Simulation summary

crystal; symmetry; case; measured; theory; remark; result
CuInGa4Te8; P-42m; at 300 K; -; r2SCAN+rVV10; -; "intragrain lattice thermal conductivity along a for a grain size of 100 nm 3.0 W/(m K); phonon thermal conductivity in the b direction inside one 100 nm grain 3.0 W/(m K); c-axis lattice thermal conductivity of a single 100 nm grain 1.7 W/(m K)"
CuAgZnSiSTe3; P1; -; -; PBEsol; -; lowest q = 0 optical phonon frequency ν_opt (minus sign if imaginary) 41.08 cm-1
palladous chloride (PdCl2); Pnnm; -; "density 4 g/cm³ (rhombic); PdCl2 (phase not stated): cohesive energy 2.83 eV per atom (heats of formation)"; r²SCAN; -; "mass per unit volume 3.77 g/cm^3; E_hull (compound itself excluded from the hull) 38 meV per atom; energy of cohesion 2.86 eV per atom"
Ru2BaP2; I4/mmm; (101) slab, outermost layer P, subsurface Ru; -; r²SCAN; -; work function 4.21 eV
Rb3NaPb2F9; P-3m1; -; -; r²SCAN; -; "Rb 4p orbital occupancy per atom 6.0; normalized first moment of the occupied Rb 4p projected density of states about EF -10.14 eV; Pb 6s orbital occupancy per atom 1.6; normalized first moment of the occupied Pb 6s projected density of states about EF -5.54 eV; Pb 6p orbital occupancy per atom 0.7; normalized first moment of the occupied Pb 6p projected density of states about EF -4.74 eV"
La2In8Ga; P4/mmm; -; -; r²SCAN; -; "principal EFG component Vzz at the La site 1.02 ×10²¹ V/m²; η of the EFG at La 0.00; La quadrupolar coupling constant CQ (absolute value) 5.10 MHz; highest La NQR frequency 1.09 MHz; principal EFG component Vzz at the Ga site 0.03 ×10²¹ V/m²"
Na2Ag(CO3)2; P21/c; -; -; HSE06; -; size of the largest magnetic moment inside any silver atomic sphere 0.49 μB
C17Fe5PtO16; P-1; -; -; r2SCAN+D3(BJ); -; enthalpy of formation -0.65 eV per atom
YSm2Rb3Te6; C2/m; -; -; r2SCAN+rVV10; 4f levels left out; "E above hull 1 meV per atom; mass per unit volume 5.20 g/cm^3"
monoclinic divanadium trioxide; -; -; band gap 0.75 eV (monoclinic, antiferromagnetic insulator, single crystal, optical conductivity); G0W0@HSE06; -; "smallest same-spin direct gap from G0W0 on top of HSE06 2.32 eV; CBM spin splitting ΔE_CBM (G₀W₀/HSE06) 0.00 eV; G₀W₀(HSE06) fundamental gap 2.25 eV; energy separation between spin-up and spin-down valence band maxima from one-shot GW on HSE06 0.00 eV"
Cu3Rh3Se8; R-3m; -; -; r²SCAN; -; "absorption cross section per unit volume of a small sphere in water from 400 to 700 nm 16 μm²/μm³; absorption cross section per unit volume of a small sphere in water from 700 to 1350 nm 6.7 μm²/μm³"
ZnSrOSe; P63mc; -; -; r²SCAN; signs depend on the cell's orientation; "piezoelectric strain coefficient d15 13.0 pC/N; piezoelectric strain coefficient d31 3.6 pC/N; piezoelectric strain coefficient d33 -5.7 pC/N"